First-principles data

crystal, space group, case, lab value, functional, remark, result
NaLi2HfF8, I-4, -, -, DFT-r2SCAN, -, nearest-neighbour Li–F distance 1.87 angstrom; nearest-neighbour Hf–F distance 2.06 angstrom; nearest-neighbour Na–F distance 2.32 angstrom
cubic Sc3ZrN4, Pm-3m, -, -, G₀W₀@r2SCAN, -, τe at 2 eV (G₀W₀) 7.0 fs; hot-electron inelastic mean free path at 2 eV calculated with G0W0 5.6 nm; hot-electron inelastic mean free path at 5 eV calculated with G0W0 1.4 nm
orthorhombic Fe14GaGe, Cmmm, -, -, DFT-r2SCAN, -, Ga magnetic moment -0.12 μB; Ge magnetic moment -0.11 μB
trigonal As2Se3, P-31c, -, -, r2SCAN+rVV10, -, As-4s N(EF) per eV per As atom 0.008; As-4p N(EF) per eV per As atom 0.018; Se-4p N(EF) per eV per Se atom 0.021
Nb9WO25, C2, "(10-1) surface, ending in O over Nb, O (out of NbO), half a plane of O, Nb (out of NbO), O, O and O", -, r2SCAN+U, -, "shift of the outer O atoms toward the vacuum, relative to the slab midplane 0.22 angstrom"
CaAg10In2, Fmmm, -, -, DFT-r2SCAN, -, "ε″ (interband, 3 eV) 3.4; ε″ (interband, 5 eV) 3.8"
Na4Sc3AlTe8, R-3m, -, -, r2SCAN+rVV10, -, nearest-neighbour Al–Te distance 2.85 angstrom; nearest-neighbour Sc–Te distance 2.93 angstrom; nearest-neighbour Na–Te distance 3.17 angstrom
orthorhombic Mg2GeSiN4, Pmn21, Ge(Mg), -, DFT-HSE06, further charges may be stable, transition level (0/2+) above Ev 3.03 eV; transition level (0/2+) below Ec 0.94 eV
tetragonal ScRu2Ge2, I4/mmm, -, -, DFT-PBEsol, -, bulk modulus K 157 GPa
monoclinic BaSnO2, P21/c, positive charge carriers (holes), -, HSE06 + SOC, -, absolute Seebeck coefficient S(T = 900 K) at doping level N = 1e+18 cm⁻³ 669 μV K⁻¹; absolute Seebeck coefficient S(T = 900 K) at doping level N = 1e+19 cm⁻³ 471 μV K⁻¹; absolute Seebeck coefficient S(T = 900 K) at doping level N = 1e+20 cm⁻³ 276 μV K⁻¹; absolute Seebeck coefficient S(T = 900 K) at doping level N = 1e+21 cm⁻³ 102 μV K⁻¹
β-Ga2O3, -, nearest-neighbor H(i)–In(Ga) pair, -, DFT-HSE06, -, "binding energy (In(Ga)^{0} + H(i)^{+} ⇌ (In(Ga)-H(i))^{+}, energy cost of separating the pair) 0.04 eV"
orthorhombic V11Ga, Immm, -, -, DFT-r2SCAN, -, elastic stiffness C11 181 GPa; elastic stiffness C12 127 GPa; elastic stiffness C13 120 GPa; elastic stiffness C22 223 GPa; elastic stiffness C23 99.1 GPa; elastic stiffness C33 207 GPa
tetragonal Zr7RhInSn, P4/mmm, -, -, DFT-PBEsol, -, bulk modulus K 115 GPa
CsRhS2, R-3m, -, -, DFT-r2SCAN, -, energy above the hull (EAH) 17 meV per atom; cohesive energy of the solid 3.88 eV/atom; ρ_calc 5.55 g/cm^3
TlGeF3, P21/m, -, -, DFT-HSE06, -, calculated Eg^dir 4.39 eV; calculated fundamental gap including spin–orbit effects 3.97 eV; calculated smallest direct gap including spin–orbit coupling (SOC) 4.28 eV
orthorhombic Cd5Se3Te2, Imm2, -, "CdSe0.6Te0.4 (hexagonal, P63mc): band gap 1.55 eV (film, optical absorption)", AM05, -, calculated band gap Eg 0.41 eV